Pd (Fm-3m): calculated and measured properties

### Entropy at 300 K
| source | value | notes |
|---|---|---|
| DFT (r2SCAN) | 37.44 J/(K mol Pd) | calculated |
| DFT-PBEsol | 35.88 J/(K mol Pd) | calculated |
| DFT-PBE | 37.93 J/(K mol Pd) | calculated |
| DFT (LDA) | 35.05 J/(K mol Pd) | calculated |
| PET-OMAD-S (machine-learned potential) | 35.52 J/(K mol Pd) | calculated |
| expt. | 37.82 J/(mol K) | standard entropy, 298 K |

### C44
| source | value | notes |
|---|---|---|
| MS2 | 64.85 GPa | calculated |
| DFT (LDA) | 84.22 GPa | calculated |
| DFT (r2SCAN) | 63.17 GPa | calculated |
| BEEF-vdW | 67.5 GPa | calculated |
| r2SCAN+rVV10 | 68.47 GPa | calculated |
| SCAN | 65.6 GPa | calculated |
| PBE+rVV10L | 69.92 GPa | calculated |
| DFT-PBEsol | 77.16 GPa | calculated |
| SevenNet-l3i5 (machine-learned potential) | 80.8 GPa | calculated |
| DFT-PBE | 64.71 GPa | calculated |
| optB88-vdW | 66.15 GPa | calculated |
| PET-OMAD-S (machine-learned potential) | 65.59 GPa | calculated |
| OFR2 | 76.2 GPa | calculated |
| vdW-DF-cx | 76.5 GPa | calculated |
| expt. | 71.73 GPa | cubic, single crystal, 300 K |
| expt. | 71.6 GPa | single crystal, 298 K |

### Band gap
| source | value | notes |
|---|---|---|
| BLYP | 0.00 eV | calculated |
| DFT (r2SCAN) | 0.00 eV | calculated |
| hybrid DFT (HSE06) | 0.00 eV | calculated |
| revPBE | 0.00 eV | calculated |
| DFT-PBE | 0.00 eV | calculated |
| rVV10 | 0.00 eV | calculated |
| LAK | 0.00 eV | calculated |
| GW (G0W0@PBEsol) | 0.00 eV | calculated |
| WC+SOC | 0.00 eV | calculated |
| DFT (LDA) | 0.00 eV | calculated |
| DFT-PBEsol | 0.00 eV | calculated |
| HISS | 0.00 eV | calculated |
| r2SCAN+rVV10 | 0.00 eV | calculated |
| AM05 | 0.00 eV | calculated |
| expt. | 0 eV | a metal, no gap |

### Heat capacity at 300 K
| source | value | notes |
|---|---|---|
| PET-OMAD-S (machine-learned potential) | 24.65 J/(K mol Pd) | calculated |
| DFT-PBEsol | 25.6 J/(K mol Pd) | calculated |
| DFT-PBE | 25.93 J/(K mol Pd) | calculated |
| DFT (r2SCAN) | 25.6 J/(K mol Pd) | calculated |
| DFT (LDA) | 25.46 J/(K mol Pd) | calculated |
| expt. | 25.98 J/(mol K) | heat capacity, 298.15 K |
| expt. | 25.8 J/(mol K) | heat capacity, 273 to 373 K, mean, 99.5% commercial purity |

### Resistivity at 300 K
| source | value | notes |
|---|---|---|
| DFT-PBEsol | 8.185 μΩ cm | calculated |
| DFT (r2SCAN) | 9.643 μΩ cm | calculated |
| expt. | 10.8 μΩ cm | bulk value |
| expt. | 10.54 μΩ cm | polycrystal, 293 K, handbook value |
| expt. | 10.73 μΩ cm | polycrystal, 298 K |

### Cohesive energy
| source | value | notes |
|---|---|---|
| DFT (r2SCAN) | 4.1 eV/atom | calculated |
| r2SCAN+rVV10 | 4.45 eV/atom | calculated |
| expt. | 91 kcal/mol, or 3.95 eV per atom | fcc, heat of sublimation |
| expt. | 3.936 eV per atom | 0 K |
| expt. | 378.2 kJ/mol, or 3.92 eV per atom | fcc, heat of sublimation |
| expt. | 3.89 eV per atom | fcc |

### Transverse speed of sound
| source | value | notes |
|---|---|---|
| DFT-PBEsol | 2.091 km/s | calculated |
| vdW-DF3-opt2 | 2.01 km/s | calculated |
| DFT (LDA) | 2.13 km/s | calculated |
| DFT-PBE | 1.937 km/s | calculated |
| DFT (r2SCAN) | 1.88 km/s | calculated |
| r2SCAN+D4 | 2.25 km/s | calculated |
| r2SCAN+D3 | 2.29 km/s | calculated |
| CHGNet 0.3.0 (machine-learned potential) | 1.637 km/s | calculated |
| PET-MAD-S 1.6 (machine-learned potential) | 1.819 km/s | calculated |
| r2SCAN+rVV10 | 1.95 km/s | calculated |
| TPSS | 2.075 km/s | calculated |
| AM05 | 2.138 km/s | calculated |
| SevenNet-0 (machine-learned potential) | 1.974 km/s | calculated |
| BEEF-vdW | 2.05 km/s | calculated |
| expt. | 1900 m/s, or 1.9 km/s | fcc |

### Density
| source | value | notes |
|---|---|---|
| DFT (r2SCAN) | 11.8 g/cm³ | calculated |
| DFT (LDA) | 12.46 g/cm³ | calculated |
| DFT-PBE | 11.54 g/cm³ | calculated |
| r2SCAN+rVV10 | 11.97 g/cm³ | calculated |
| DFT-PBEsol | 12.15 g/cm³ | calculated |
| expt. | 11.97 g/cm³ | cubic, 273.15 K |
| expt. | 12 g/cm³ | near STP |
| expt. | 12.02 g/cm³ | wrought metal |

### Longitudinal speed of sound
| source | value | notes |
|---|---|---|
| DFT (r2SCAN) | 4.521 km/s | calculated |
| PW91 | 4.417 km/s | calculated |
| vdW-DF-cx | 4.69 km/s | calculated |
| revPBE | 4.233 km/s | calculated |
| SevenNet-l3i5 (machine-learned potential) | 4.554 km/s | calculated |
| TPSS | 4.68 km/s | calculated |
| CHGNet 0.3.0 (machine-learned potential) | 4.203 km/s | calculated |
| RPBE | 4.219 km/s | calculated |
| PBE+D3 | 4.67 km/s | calculated |
| DFT-PBEsol | 4.769 km/s | calculated |
| rSCAN | 4.549 km/s | calculated |
| DFT-PBE | 4.435 km/s | calculated |
| vdW-DF2 | 3.775 km/s | calculated |
| DFT (LDA) | 4.942 km/s | calculated |
| expt. | 4.68 km/s | polycrystal |
| expt. | 4540 m/s, or 4.54 km/s | fcc, 293 K |

### Debye temperature
| source | value | notes |
|---|---|---|
| DFT-PBEsol | 287.9 K | calculated |
| WC | 292 K | calculated |
| vdW-DF3-opt2 | 271 K | calculated |
| DFT (LDA) | 296.9 K | calculated |
| DFT (r2SCAN) | 257 K | calculated |
| r2SCAN+rVV10 | 267.9 K | calculated |
| SCAN | 260 K | calculated |
| PBE+SOC | 261.4 K | calculated |
| rVV10 | 253.8 K | calculated |
| LAK | 203.8 K | calculated |
| SevenNet-0 (machine-learned potential) | 266.1 K | calculated |
| optB88-vdW | 256 K | calculated |
| DFT-PBE | 262.2 K | calculated |
| revPBE | 245.5 K | calculated |
| expt. | 275 K | - |
| expt. | 283 K | fcc, 0 K, calorimetric |
| expt. | 270 K | fcc |
| expt. | 274 K | fcc |